antiperovskite Sc3InC [Pm-3m], electrons by r2SCAN+SOC (remark: The undoped crystal's own electrons and holes change the coefficient by 10 μV/K or more up to 10²⁰ per cm³ at 300 K, up to 10²⁰ at 600 K and up to 10²¹ at 900 K, and the second set's often at heavier doping and lower temperature too. Those values hang on the overlap, and on giving electrons and holes the same relaxation time. r2SCAN can close a real gap. HSE06 gives these bands no gap) => thermoelectric power (TEP) at 900 K with doping of 1e+18 per cubic centimetre -11 μV/K, thermoelectric power (TEP) at 900 K with doping of 1e+19 per cubic centimetre -13 μV/K, thermoelectric power (TEP) at 900 K with doping of 1e+20 per cubic centimetre -30 μV/K, thermoelectric power (TEP) at 900 K with doping of 1e+21 per cubic centimetre -94 μV/K
Ca2O2Cl2 [No. 164] by HSE06 hybrid DFT => theoretical bandgap energy 5.55 eV
InRh3Zr2 [No. 164] by r2SCAN meta-GGA => density of states at the Fermi level 0.86 per eV per atom
C12H12ClNO2S3 [P-1] by r2SCAN+rVV10 shifted to the HSE06 gap => theoretical onset–gap separation (E_onset − E_gap) 0.24 eV, direct-transition absorption onset at α = 10 × 10⁴ cm⁻¹ 2.86 eV, direct-transition absorption coefficient α(589 nm) 0.00 per μm, theoretical maximum power conversion efficiency of a 0.5 μm thick solar cell from direct absorption 7.1 %
strontium yttrium niobate [No. 14] by RPBE => static dielectric constant κ 45.7 [experiment: static permittivity = 32 (ceramic, microwave frequency)]
ThPb [R-3m] by PET-OMat-S (machine-learned potential) => volume 30.5 Å^3/atom [experiment: ThPb (I41/amd): volume = 29.15 Å³/atom (diffraction)]
CuMnYP2 [No. 119] by WC (remark: not the ground state) => enthalpy of formation -0.80 eV/atom
TiTa3C4 [I4/mmm], spin-orbit: if heavy by the Boltzmann equation for a metal (on r2SCAN's electron-phonon coupling, with PBEsol's spin-orbit correction) => resistivity due to phonon scattering at 300 K, calculated with the r2SCAN functional and any correction for spin-orbit interaction 18.34 uOhm cm, ρph(300 K) along the best-conducting direction (r2SCAN, SOC-corrected where applicable) 17.32 uOhm cm, ρ_max/ρ_min over directions (r2SCAN, SOC-corrected where applicable) 1.20, electronic mean free path ℓ at T = 300 K from r²SCAN, with any spin–orbit coupling correction included 4.7 nm, Drude transport lifetime τtr at T = 300 K 5.4 fs, r2SCAN square-wire resistivity ρ (w = 8 nm, T = 300 K, any SOC correction included) 22.3 uOhm cm
NiIrF6 [R-3], at 600 K by r2SCAN+U => frequency below which phonons contribute 50% of κL 61 cm-1, frequency below which phonons contribute 90% of κL 180 cm-1
rutile tin dioxide [No. 136], Na interstitial, at the defect's most favorable μ limit by r2SCAN with HSE06 band edges => formation energy (EF = Eg/2) 0.76 eV
SnAu2CdS4 [No. 13] by r2SCAN meta-GGA => volume 23.9 Å^3/atom
Lu2Mo3O12 [Pbcn] by r2SCAN meta-GGA => self-trapping energy EST for electrons 0.71 eV, self-trapped electron level depth 1.82 eV
potassium metaantimonate [No. 148] by GW (G₀W₀@r2SCAN) => theoretical smallest direct gap 5.80 eV, QP renormalization factor Z_VBM 0.77, quasiparticle weight at the conduction band minimum 0.84, theoretical band gap with SOC 5.59 eV, theoretical SOC-corrected minimum direct gap 5.80 eV
Fr2PI5 [I4mm] by r2SCAN+D3(BJ)-ATM => average electron effective mass 0.58 m₀
SrMg2V2O8 [I41cd], at 600 K by r2SCAN meta-GGA => ω at 50% κph accumulation (100 nm grains) 59 cm-1, ω at 90% κph accumulation (100 nm grains) 350 cm-1
L10 GaMn [No. 123], [110] axis strained uniaxially by +1% by DFT-LDA (remark: not the ground state) => net spin moment 0.00 μ_B/atom